Computed values

Calculations on AgIn<sub>5</sub>Te<sub>8</sub> (space group F-43m, No. 216) with r2SCAN+rVV10 yield an energy above hull of 62 meV/atom, a cohesive energy of 2.94 eV/atom, a states at Fermi level of 0.04 per eV per atom, an unenhanced Sommerfeld coefficient of 1.4 mJ/(mol K²), a density of 6.19 g/cm³ and a formation energy with spin-orbit coupling of -0.336 eV/atom. In experiments on AgIn5Te8 (P-42m), the formation enthalpy is -507 kJ/mol (at 298 K, by electromotive force measurements). With DFT-r2SCAN, we obtain for amorphous Fe71Ta20C9 (remark: a learned potential made the glass) a vibrational entropy at 300 K of 3.60 k_B per atom and a zero-point energy of 38.9 meV/atom. Calculations on TiAu4 (space group I4/m) with PBEsol+DMFT yield an electronic heat capacity coefficient γ of 8.220 mJ/(mol K²). Calculations on Ba7Fe(BO3)6 (space group R-3) with r2SCAN+U yield an isochoric heat capacity (50 K) of 150 J/(mol K), an isochoric heat capacity (100 K) of 314 J/(mol K), an isochoric heat capacity (200 K) of 477 J/(mol K), an isochoric heat capacity (298 K) of 566 J/(mol K), an isochoric heat capacity (600 K) of 704 J/(mol K) and an isochoric heat capacity (1000 K) of 758 J/(mol K).